DFT-HSE06 predicts that LuB3O6 (No. 72) has a theoretical minimum direct band gap of 7.21 eV.
DFT-HSE06 predicts that CoP2O6 (C2/c) has a theoretical minimum direct band gap of 4.93 eV.
r2SCAN+rVV10 gives Cs2AgBi intermetallic (No. 63) a theoretical minimum direct band gap of 1.24 eV and a theoretical energy gap including spin-orbit interaction of 1.03 eV.
GW (G₀W₀@r2SCAN) gives SrGe2O5 (P-1) a theoretical minimum direct band gap of 5.20 eV, a QP weight at the VBM of 0.78, a QP renormalization factor Z_CBM of 0.84, a theoretical energy gap including spin-orbit interaction of 5.15 eV and a theoretical minimum vertical band gap in the presence of SOC of 5.20 eV.
DFT-HSE06 gives Y2W2O7 (yttrium tungsten oxide) (No. 160) a theoretical minimum direct band gap of 0.15 eV.
CAM-B3LYP gives mercury(II) chloride (No. 62) (on the r2SCAN+rVV10 structure) a theoretical minimum direct band gap of 7.11 eV. In the lab, it shows an optical gap of 4.45 eV (300 K, optical absorption edge).
DFT-HSE06 gives Li2CaMoF8 (I-4) a theoretical minimum direct band gap of 4.03 eV.
GW (G₀W₀@r2SCAN) predicts that rhombohedral silver bismuth selenide (No. 166) has a theoretical minimum direct band gap of 1.31 eV, a QP weight at the VBM of 0.76, a QP renormalization factor Z_CBM of 0.79 and a theoretical minimum vertical band gap in the presence of SOC of 0.96 eV.
DFT-HSE06 predicts that YInN2 (yttrium indium nitride) (No. 33) has a theoretical minimum direct band gap of 2.78 eV, a D_calc of 5.80 g/cm3 and an E_compound − E_competing phases of 152 meV/atom.
DFT-HSE06 predicts that NaLi2USe4 (sodium lithium uranium selenide) (No. 139) has a theoretical minimum direct band gap of 1.70 eV.
DFT-HSE06 predicts that Rb2TlTaS4 (rubidium thallium tantalum sulfide) (No. 82) has a theoretical minimum direct band gap of 2.73 eV, a theoretical energy gap including spin-orbit interaction of 2.46 eV and a theoretical minimum vertical band gap in the presence of SOC of 2.64 eV.
DFT-HSE06 predicts that CsNaSeCl6 (No. 149) has a theoretical minimum direct band gap of 4.04 eV, a theoretical energy gap including spin-orbit interaction of 3.79 eV and a theoretical minimum vertical band gap in the presence of SOC of 3.88 eV.